{"formula": "HgZn2S3", "sg": "Fdd2", "case": "substitutional Al impurity at the Zn site (Al_Zn), 8a site at (0, 0, 1.0)", "xc": "r2SCAN with HSE06 band edges", "transition level above valence band (+1/0) [eV]": 2.09, "transition level below conduction band (+1/0) [eV]": 0.02}
{"formula": "Sr3Sc(BO3)3", "sg": "R-3", "case": "CB electrons", "xc": "r2SCAN+SOC", "remark": "The electrons are so heavy that they may hop rather than move in bands, which the calculation assumes", "Seebeck coefficient at 600 K (doping 1e+18 per cm³) [μV/K]": -890, "Seebeck coefficient at 600 K (doping 1e+19 per cm³) [μV/K]": -691, "Seebeck coefficient at 600 K (doping 1e+20 per cm³) [μV/K]": -493, "Seebeck coefficient at 600 K (doping 1e+21 per cm³) [μV/K]": -294}
{"formula": "CuInS2", "sg": "R3m", "case": "neutral antisite Cu on the In sublattice (Cu_In), 28-atom supercell", "experiment": "undoped CuInS2 (chalcopyrite, I-42d): band gap 1.53 eV (single crystal, 300 K, spectroscopic ellipsometry)", "xc": "hybrid DFT (HSE06)", "theoretical widest gap near the Fermi level [eV]": 0.441, "theoretical gap between filled and empty levels [eV]": 0.000}
{"formula": "BaAg2Sn", "sg": "R-3m", "case": "Sn 3d core-level photoemission, reference: white tin, in space group 141", "xc": "DFT (r2SCAN)", "binding energy from the Fermi level [eV]": 484.78, "binding energy shift [eV]": -0.12, "initial state part of the shift [eV]": -0.24, "screening part of the shift [eV]": 0.12}